First-principles data

Cu2MgIn2Se5 [Cm] by optB86b-vdW (remark: doubtful: it includes the strain energy of another functional's geometry) => formation energy -0.55 eV per atom
C9H4IN3S2 [P2_1/c] by HSE06+D3 => mean first-shell distance at the I site 2.065 Å
Cs2GeI2Br2 [I4/mmm] by r2SCAN+rVV10 => V_zz(Cs) 0.75 ×10²¹ V/m², asymmetry parameter of the electric field gradient at Cs 0.00, size of the Cs NMR quadrupolar coupling C_Q 0.062 MHz, highest ν_NQR(Cs) 0.013 MHz, V_zz(Ge) -2.75 ×10²¹ V/m², asymmetry parameter of the electric field gradient at Ge 0.00
LaBe2N2 [P4/mbm] by r2SCAN+rVV10 => net magnetization 0.00 Bohr magnetons per atom
InSiSe3 [P-31m] by r2SCAN with spin–orbit coupling => intrinsic S at 900 K -477 uV/K
BeCdSi2As4 [I-4], T/K = 600 by r²SCAN => phonon frequency at which cumulative κ_lat reaches 50% of the total 42 cm^-1, phonon frequency at which cumulative κ_lat reaches 90% of the total 124 cm^-1
manganese thorium oxide Mn2ThO6 [C2/m] by r2SCAN+U => formation energy -2.60 eV per atom
ordered Hg0.5Zn0.5Te [P-4m2], Li_Zn by HSE06 => (-/0) level relative to the valence band maximum 0.02 eV, (-/0) level's depth below the conduction band minimum 0.95 eV
intermetallic Mg2PdCu2 [R-3m] by r²SCAN => Pd 4d orbital occupancy per atom 9.7, centre of gravity of the occupied Pd 4d states with respect to the Fermi energy -3.40 eV, Cu 3d orbital occupancy per atom 9.8, centre of gravity of the occupied Cu 3d states with respect to the Fermi energy -2.87 eV
barium neptunium plutonium oxide Ba3NpPu2O9 [P-3m1], 237Np Mössbauer spectrum by r²SCAN => isomeric shift of Np referred to NpAl2 -12 mm/s
ordered BaAgSb0.5P0.5 [P-6m2] by r2SCAN with spin–orbit coupling => spin-orbit-induced spin splitting in the valence band 0.00 meV, energy separation of the spin-split conduction bands 0.00 meV
strontium copper neptunium selenide Sr2Cu2NpSe5 [C2/m] by r2SCAN+rVV10 => maximum sphere-projected spin moment 3.14 μB
magnesium oxide MgO [Cmc2_1] by r²SCAN => volume 11.7 Å^3/atom [observed: MgO (Fm-3m): volume = 9.28 Å³/atom (77 K, diffraction)]
δ-ZnAu2(CN)4 [C2/c] by r²SCAN (remark: without LO-TO splitting) => highest Γ-point phonon frequency 2264 cm^-1
non-crystalline indium zinc oxide (Zn/(In+Zn) = 0.22) by r2SCAN with HSE06's shift (remark: a learned potential made the glass) => index of refraction (n) for 633 nm light 2.151
Mg5Pd2Pt4Hg [P4/mmm] by r²SCAN => formation energy -0.78 eV per atom
intermetallic MnCu4In [P6_3mc], (10-10) facet, 12.7 Å thick film by r²SCAN => WF 4.40 eV
intermetallic MoPt2 [I4/mmm] by r²SCAN => maximum ρλ over the transport axes 14.2 ×10⁻¹⁶ Ω m²
strontium holmium sulfide SrHo2S4 [Pnma], (001) facet, top layer S, then S and Sr, from the bulk band edges by HSE06 (remark: 4f levels left out) => surface IP 6.39 eV
zirconium zinc carbide Zr2Zn2C [R-3m] by r²SCAN => shear modulus of elasticity 55.9 GPa, Young's modulus E 141 GPa, Poisson ratio 0.26, D_calc 6.53 g cm⁻³, inverse volume compressibility 91.7 GPa, elastic anisotropy index Aᵁ 2.3
Rb3NpO4(OH)2·3H2O [C2/c] by r²SCAN => energy offset between the first and second valence bands 0.00 eV
Sr2GeO4 [P2_1/c], T/K = 600 by r²SCAN => phonon frequency at which cumulative κ_lat reaches 50% of the total 53 cm^-1, phonon frequency at which cumulative κ_lat reaches 90% of the total 214 cm^-1
Pb2TmSbO6 [R-3], 121Sb Mössbauer spectrum by r²SCAN => isomeric shift of Sb referred to InSb 8.42 mm/s
RbCu2SnF8 [P-1] by r2SCAN+U => net magnetization 0.08 Bohr magnetons per atom